Simulation summary

r2SCAN+rVV10 run on C2H6ClCuSe (space group P21/c, no. 14) finished: vibrational entropy S_vib at T = 50 K = 28 J/(mol K), vibrational entropy S_vib at T = 100 K = 73 J/(mol K), vibrational entropy S_vib at T = 200 K = 143 J/(mol K), vibrational entropy S_vib at T = 298 K = 194 J/(mol K), vibrational entropy S_vib at T = 600 K = 305 J/(mol K), vibrational entropy S_vib at T = 1000 K = 407 J/(mol K)
r²SCAN run on V3Sb2 (space group C2/m, no. 12) finished: energy above hull (E_hull) = 36 meV per atom, cohesive energy (E_coh) = 4.06 eV atom⁻¹, D(E_F) = 0.48 per eV per atom, unrenormalised electronic heat capacity coefficient = 5.65 mJ/(mol K²), calculated density = 7.03 g/cm³, spin-orbit-corrected formation energy per atom = -0.238 eV atom⁻¹ [measured: V3Sb2 (Fe3Sn2 type, R-3m): density 7.27 g/cm³ (X-ray density, X-ray diffraction); V3Sb2 (R-3m): Sommerfeld coefficient 18.5 mJ/(mol K²) (at low temperatures, from the heat capacity, on a polycrystal)]
GGA-PBEsol run on AgGa3As2Se2 (space group P-4m2, no. 115) finished: lowest zone-centre optic mode frequency (negative when imaginary) = 34.61 cm^-1, mean coefficient of linear thermal expansion at T = 300 K = 5.772 10⁻⁶/K, heat-capacity-weighted average of the mode Grüneisen parameters at 300 K = 0.666, C_p at 300 K = 189.12 J/(mol K), entropy at 298.15 K = 296.64 J/(mol K)
r2SCAN+rVV10 run on AlV2Te4 (space group Fd-3m, no. 227) finished: energy above hull (E_hull) = 26 meV per atom, cohesive energy (E_coh) = 3.93 eV atom⁻¹, D(E_F) = 0.29 per eV per atom, unrenormalised electronic heat capacity coefficient = 4.76 mJ/(mol K²), calculated density = 5.62 g/cm³, spin-orbit-corrected formation energy per atom = -0.544 eV atom⁻¹
r²SCAN run on Ba4Au (space group I41/amd, no. 141) finished: energy above hull (E_hull) = 19 meV per atom, cohesive energy (E_coh) = 2.64 eV atom⁻¹, D(E_F) = 1.14 per eV per atom, unrenormalised electronic heat capacity coefficient = 13.45 mJ/(mol K²), calculated density = 4.63 g/cm³, spin-orbit-corrected formation energy per atom = -0.334 eV atom⁻¹
PBEsol, quasi-harmonic to first order, at constant pressure, with the electrons' part, if any run on Ba2NiUO6 (space group Fm-3m, no. 225) finished: isobaric heat capacity C_p at 300 K (PBEsol) = 216 J/(mol K)
r²SCAN run on CaIrInGa (space group C2/m, no. 12) finished: energy above hull (E_hull) = 21 meV per atom, cohesive energy (E_coh) = 4.23 eV atom⁻¹, D(E_F) = 0.48 per eV per atom, unrenormalised electronic heat capacity coefficient = 4.56 mJ/(mol K²), calculated density = 8.28 g/cm³, spin-orbit-corrected formation energy per atom = -0.605 eV atom⁻¹
r²SCAN run on YAu4Al8Si (space group I4/mmm, no. 139) finished: energy above hull (E_hull) = 0.0 meV per atom, cohesive energy (E_coh) = 4.22 eV atom⁻¹, D(E_F) = 0.25 per eV per atom, unrenormalised electronic heat capacity coefficient = 8.4 mJ/(mol K²), calculated density = 7.27 g/cm³, spin-orbit-corrected formation energy per atom = -0.600 eV atom⁻¹
PBEsol+DMFT run on WPd3 (space group P63/mmc, no. 194) finished: Sommerfeld parameter γ = 7.676 mJ/(mol K²)
r2SCAN, harmonic run on ZrSn3O8 (space group Pmmm, no. 47) finished: first phonon band gap edge ratio from r2SCAN (upper/lower, 1 when there is no gap) = 1, vibrational zero-point energy at the r²SCAN level = 69.8 meV per atom, r²SCAN-calculated S_vib at 298 K = 215 J/(mol K)
r²SCAN run on Co3Ir (space group Pmmn, no. 59) finished: energy above hull (E_hull) = 19 meV per atom, cohesive energy (E_coh) = 5.31 eV atom⁻¹, D(E_F) = 0.76 per eV per atom, unrenormalised electronic heat capacity coefficient = 7.16 mJ/(mol K²), calculated density = 13 g/cm³, spin-orbit-corrected formation energy per atom = 0.017 eV atom⁻¹
r2SCAN+rVV10 run on WMoSeS3 (space group P3m1, no. 156) finished: heat capacity C_v at 50 K = 19.8 J/(mol K), heat capacity C_v at 100 K = 57.6 J/(mol K), heat capacity C_v at 200 K = 109.2 J/(mol K), heat capacity C_v at 298 K = 128.4 J/(mol K), heat capacity C_v at 600 K = 144.0 J/(mol K), heat capacity C_v at 1000 K = 147.6 J/(mol K)